Calculated properties

- Ga<sub>4</sub>AlP<sub>4</sub>As (Imm2, No. 44), (010) in-plane biaxial strain of -0.8%: PBEsol (remark: doubtful) static relative permittivity 12.5
- rubidium cobalt fluoride (Pm-3m, No. 221): PBE static relative permittivity 8.4; vs measured: static permittivity = 6.14 (capacitance at 100 kHz)
- LuGaO3 (P63/mmc): r2SCAN static relative permittivity 20.3
- CsY<sub>2</sub>TlS<sub>4</sub> (P-6m2, No. 187): SG4 static relative permittivity 15.4